DFT results

Crystal	Symmetry	Case	Method	Remark	Result	experiment
CuAu-ordered In0.5Ga0.5P	P-4m2, tetragonal	under biaxial strain of +2% in the (001) plane	LDA	-	calculated direct band gap 0.853 eV	unstrained In0.5Ga0.5P (alloy, F-43m): band gap = 1.9 eV (295 K)
ScInAl2N4	P4mm, tetragonal	-	PBEsol	doubtful	static dielectric constant 336.8	-
Li4Cu3AlP4	P-43m, cubic	-	r2SCAN	-	magnetic moment 0.00 Bohr magnetons per atom	-
WSSe	P-3m1, trigonal	-	GFN1-xTB (tight binding)	-	ΔE relative to the P3m1 configuration -6.844 meV/atom	-
NaAgNb2O6	R3	-	PBEsol	-	E_form -2.24 eV atom⁻¹	-
Si2GeC	P-4m2, tetragonal	-	PET-OMAD-S (machine-learned potential)	-	atomic volume 15.0 Å³/atom	-
Nb5Si3C Nowotny phase	-	-	r2SCAN	-	D_calc 7.05 g cm⁻³; energy relative to competing phases 0 meV/atom; energy of cohesion 6.70 eV atom⁻¹; electronic DOS g(E_F) 0.48 per eV per atom	-
LuRh3In2	P-3m1, trigonal	-	r2SCAN	-	D_calc 11.60 g cm⁻³; energy of cohesion 5.00 eV atom⁻¹; electronic DOS g(E_F) 0.45 per eV per atom	-
cubic perovskite CsHgF3	-	-	WC	-	average electron effective mass 0.34 m_0	-
TcMnB	P6222, hexagonal	-	r2SCAN	-	maximum local magnetic moment 3.00 Bohr magnetons; spontaneous magnetization 0.00 T; absolute spin polarisation at the Fermi level 0.0 %; E(lowest non-FM order) − E(FM) -282 meV per magnetic atom	-
α-sodium antimony disulfide	-	-	DD-r2SCANH with spin-orbit coupling	-	DD-r²SCANH E_g(min. direct) − E_g(fundamental) 0.00 eV	-
Rb4PbBr6	R-3c, rhombohedral	-	HSE06	-	calculated E_g (direct) 4.85 eV	-
C15 ZrMo2	Fd-3m, cubic	ε_biax = +2.4% in the (001) plane, all other strains zero	PBEsol	-	average distance from each atom to its closest neighbor 2.842 Å; shortest Mo nearest-neighbour distance 2.694 Å; longest Mo bond length in the first coordination shell 2.726 Å	-
Sr3Ca2SnS6	Cmcm	-	r2SCAN	-	magnetic moment 0.00 Bohr magnetons per atom	-
Ca3Al2Ge4O14	C2, monoclinic	-	a learned potential, harmonic, on a structure that the potential relaxed and DFT didn't	-	frequency of the softest zone-centre optic mode with a machine-learning interatomic potential (negative when imaginary) 78 cm⁻¹; MLIP highest zone-center phonon frequency without the non-analytical correction 895 cm⁻¹; minimum phonon frequency over cell-doubling q-points with a machine-learned interatomic potential (negative values denote imaginary frequencies) 65 cm⁻¹; largest imaginary phonon frequency from a machine-learning potential (given as negative, 0 if none) 0 cm⁻¹; upper limit of the phonon spectrum predicted by an ML potential 917 cm⁻¹; MLIP-predicted mean phonon wavenumber 418 cm⁻¹	-
CaCu5	P6/mmm, hexagonal	-	PBE	-	DOS near E_F (about ±0.2 eV) 0.417 states/eV per atom	-
Li2HgBi	Fm-3m, cubic	-	r2SCAN+rVV10	-	magnetic moment 0.00 Bohr magnetons per atom	-
LiV2O4	P2/m, monoclinic	-	r2SCAN+U	-	E_form -2.38 eV atom⁻¹	-
gamma′-gallium selenide	-	-	HSE06+D3	-	magnetic moment 0.00 Bohr magnetons per atom	-
lutetium hafnate (Lu2Hf2O7)	P1, triclinic	-	r2SCAN	-	atomic volume 12.4 Å³/atom	-
Ti2AlC MAX phase	P63/mmc	-	r2SCAN	-	room-temperature resistivity 11.1 μΩ·cm	resistivity = 36 μΩ cm (211 MAX phase, 300 K)
rock-salt lead selenide	Fm-3m, cubic	-	PET-OMat-S (machine-learned potential)	-	atomic volume 30.0 Å³/atom	volume = 28.45 Å³/atom (120 K, diffraction)
MgAl2GeN4	I-4, tetragonal	-	PBEsol	-	average electron effective mass 0.27 m_0	-
alpha-LiMgP	-	-	TASK	-	calculated E_g,dir^TASK − E_g,fund^TASK 1.29 eV	-